{"compound": "RuCuAl2", "space_group": "P4/mmm", "method": "DFT-r2SCAN", "formation energy [eV per atom]": -0.57}
{"compound": "Sn2La4BrCl3", "space_group": "P-3m1", "method": "DFT-HSE06", "calculated band gap [eV]": 0.62}
{"compound": "ZnCa", "space_group": "Cmcm", "method": "DFT-PBEsol", "volume [Å³ per atom]": 25.2}
{"compound": "SrZnInP2", "space_group": "R-3m", "method": "r2SCAN, averaged at 300 K", "mean hole mass [mₑ]": 0.277}
{"compound": "Zn2MgLi3Sb3", "space_group": "Imm2", "method": "DFT-r2SCAN", "hole mass in the heaviest direction [mₑ]": 0.34, "holes' distance to the next band at their edge [eV]": 0.01, "electrons' least distance to the next band, among the states near their edge [eV]": 0.09, "holes' least distance to the next band, among the states near their edge [eV]": 0.00, "greatest mass of either carrier in any direction in r2SCAN [mₑ]": 0.36}
{"compound": "ReSrO3", "space_group": "R-3c", "system": "spins: c", "method": "r2SCAN with spin-orbit coupling", "inversion energy by r2SCAN (negative if inverted) [eV]": 1.43}
{"compound": "delafossite GaCuO2", "space_group": "R-3m", "system": "+3.6% uniaxial strain along [0001]", "experimental value": "unstrained GaCuO2 (R-3m): volume 11.32 Å³/atom (diffraction)", "method": "DFT-PBEsol", "volume [Å³ per atom]": 11.1}
{"compound": "NiMgH2", "space_group": "P4/mmm", "method": "DFT-r2SCAN", "density [g/cm³]": 4.19, "energy above competing phases [meV/atom]": 58, "cohesive energy [eV/atom]": 2.96, "states at Fermi level [per eV per atom]": 0.17}
{"compound": "Rh4Mn3Ge", "space_group": "I4/mmm", "method": "DFT-r2SCAN", "largest atomic moment [μB]": 3.89, "magnetisation [T]": 1.42, "size of the spin polarisation at Fermi level [%]": 57, "lead of parallel spins over the best other order [meV per magnetic atom]": 39}
{"compound": "LaBaF5", "space_group": "Cm", "method": "DFT-HSE06", "calculated band gap [eV]": 9.06}
{"compound": "Hf5Ge3", "space_group": "P6_3/mcm", "system": "-1.5% biaxial strain in the (10-10) plane", "method": "PET-OMat-S (machine-learned potential)", "energy relative to the unstrained cell [meV/atom]": 6.308, "mean in-plane stress, positive in tension [GPa]": -3.517}
{"compound": "LuY3ZrIn3", "space_group": "P-6c2", "method": "DFT-r2SCAN", "net magnetic moment [μB per atom]": 0.04}
{"compound": "La3Sb2Te", "space_group": "Immm", "method": "r2SCAN+rVV10", "formation energy [eV per atom]": -1.67}
{"compound": "Ni3La3Sb4", "space_group": "I-43d", "method": "a learned potential, quasi-harmonic to first order, on a structure that the potential relaxed and DFT didn't", "mean linear thermal expansion at 300 K by a learned potential [10⁻⁶/K]": 12.7, "mean linear thermal expansion from 300 to 1000 K by a learned potential [10⁻⁶/K]": 12.9, "mean Grüneisen parameter at 300 K by a learned potential": 1.78, "thermal pressure coefficient at 300 K by a learned potential [MPa/K]": 3.13, "thermal expansion along a at 300 K by a learned potential [10⁻⁶/K]": 12.7, "thermal expansion along b at 300 K by a learned potential [10⁻⁶/K]": 12.7}
{"compound": "TiHfC", "space_group": "R3m", "method": "DFT-PBEsol", "resistivity at 300 K [μΩ cm]": 25.7}
{"compound": "1T-SnSSe", "system": "+1% biaxial strain in the (0001) plane", "method": "r2SCAN+D3(BJ)", "calculated smallest direct gap [eV]": 1.654}
{"compound": "Hg3PdRb", "space_group": "P6_3/mmc", "method": "r2SCAN+rVV10", "formation energy [eV per atom]": -0.24}
{"compound": "Hf5Y2O13", "space_group": "C2", "method": "DFT-PBE", "density [g/cm³]": 8.65, "energy above competing phases [meV/atom]": 50, "cohesive energy [eV/atom]": 7.51}
{"compound": "a hole in MgO at strains of −2% and −2%", "method": "PBEsol+U", "self-trapping energy [eV]": 0.0757, "hopping barrier [eV]": 0.321, "optical depth [eV]": 1.63}
{"compound": "RhPd2Be2", "space_group": "I4/mmm", "method": "DFT-r2SCAN", "density [g/cm³]": 9.50, "energy above competing phases [meV/atom]": 13, "cohesive energy [eV/atom]": 4.78, "states at Fermi level [per eV per atom]": 0.50}
{"compound": "VMoN2", "space_group": "P-6m2", "method": "r2SCAN+SOC", "remark": "doubtful: the average over energy may be far from the value at the Fermi level itself, and can even change the other way", "density of states within about 0.4 eV of the Fermi level [states/eV per atom]": 0.471}
{"compound": "CrSrSi2O6", "space_group": "P-1", "method": "r2SCAN+rVV10", "net magnetic moment [μB per atom]": 0.00}
{"compound": "perovskite MgCNi3", "method": "revTPSS", "density of states within about 0.2 eV of the Fermi level [states/eV per atom]": 0.861}
{"compound": "La2PSe", "space_group": "P4/mmm", "method": "PET-OMAD-S (machine-learned potential)", "volume [Å³ per atom]": 27.1}